Formula, Symmetry, Case, Method, Remark, Mean atomic volume [Å³/atom], experiment
orthorhombic ZnFe2La6, "Immm, #71", -, DFT-r2SCAN, -, 29.3, -
monoclinic VBi2Se4, "C2/m, #12", -, r2SCAN+rVV10, -, 26.0, -
orthorhombic Cu2RaCl6, "Immm, #71", -, PET-MAD-S 1.6 (machine-learned potential), -, 24.7, -
RePd5, Cmmm, -1.2% biaxial strain in the (001) plane, r2SCAN+SOC, -, 14.6, -
cubic PbPtSr, "P2_13, #198", -, DFT-r2SCAN, -, 30.1, -
orthorhombic PtCaSb, "Pnma, #62", -, r2SCAN+rVV10, -, 22.0, -
hexagonal MnFrBr3, "P6_3/mmc, #194", -, DFT-PBEsol, not the ground state, 32.3, -
orthorhombic AgCu3Nb6, "Amm2, #38", "biaxial ε_∥ = -2.25%, (010) plane", DFT-PBEsol, -, 15.4, -
trigonal SnHf2S2Se4, "P3m1, #156", -, MACE-MPA-0+D3(BJ) (machine-learned potential), -, 23.7, -
orthorhombic IrLa2Si, "Amm2, #38", -, DFT-r2SCAN, -, 25.3, -
orthorhombic Ru2Ca2O7, "Ima2, #46", -, DFT-r2SCAN, -, 12.1, -
cubic In, "P4_132, #213", -, DFT-r2SCAN, -, 27.1, In (I4/mmm): volume 26.02 Å³/atom (diffraction)